amorphous Ta0.7Zn0.3O1.49N0.37 on GaN by r2SCAN with hybrid band edges (remark: a learned potential made the glass) → valence band offset ΔEv (positive if lower in Ta0.7Zn0.3O1.49N0.37) 0.212 eV
Sr6HoSc(BO3)6 (R-3), at 600 K by DFT-r2SCAN → phonon thermal conductivity in the a direction inside one 100 nm grain 0.98 W/(m·K), lattice thermal conductivity along the b axis within a single 100 nm grain 0.98 W/(m·K), lattice contribution to the thermal conductivity along c within one grain of size 100 nm 1.1 W/(m·K)
LaPt3P (I4mm, no. 107) by DFT-r2SCAN (remark: metallic, and in good metals electrons carry most of the heat) → B/G 2.71, longitudinal sound velocity vL 4.27 km/s, transverse wave speed cT 2.12 km/s, average speed of sound 2.38 km/s, ΘD 269 K, minimum lattice thermal conductivity κ_min 0.68 W/(m·K) [experiment: LaPt3P (tetragonal antiperovskite, P4/nmm): Debye temperature = 218 K (ceramic, calorimetric, specific heat)]
La3Ir2PtZn3 (P-62m) by DFT-r2SCAN → EFG Vzz (La) 4.63 ×10²¹ V/m², modulus of the lanthanum nuclear quadrupole coupling e²Qq/h 23.0 MHz, highest ν_NQR(La) 4.84 MHz, EFG Vzz (Zn) 2.53 ×10²¹ V/m², EFG asymmetry parameter η at the Zn site 0.20
Pt2NiZn (Cmmm, no. 65) by rSCAN → theoretical bandgap 0.00 eV
SrCaZnSbAs (Cmc21, no. 36) by r2SCAN+rVV10 → ω_max 236 1/cm, highest longitudinal-optic mode frequency at the Brillouin zone centre 236 1/cm, average phonon frequency 133 1/cm, Debye temperature from the first moment of the phonon density of states 255 K, largest gap in the vibrational density of states (VDOS) 0 1/cm, vibrational energy at 0 K 24.7 meV atom⁻¹
defect chalcopyrite zinc thiogallate (I-4, no. 82), nitrogen at the sulfur position by r2SCAN with HSE06 band edges → photoluminescence linewidth at room temperature for recombination of a conduction-band electron with the defect in charge state 0 0.43 eV
Mn2(AsO4)(OH) (Pnnm) by r2SCAN+U → rms vibrational amplitude of Mn in the a direction at 298 K 0.104 Å, √⟨u_b²⟩ of Mn at 298 K 0.091 Å, root-mean-square displacement of manganese along the c axis at 298 K 0.089 Å, rms vibrational amplitude of H in the a direction at 298 K 0.136 Å, √⟨u_b²⟩ of H at 298 K 0.167 Å, root-mean-square displacement of hydrogen along the c axis at 298 K 0.211 Å